* Na4CaBi2 (space group R3m): r²SCAN+rVV10 enthalpy of formation -0.6 eV atom⁻¹
* CuAu-ordered GaP₀.₅As₀.₅, +0.75% biaxial strain in the (001) plane: r²SCAN calculated bandgap energy 1.5 eV; vs observed: unstrained GaP0.5As0.5 (alloy, F-43m): band gap = 2.0 eV (300 K)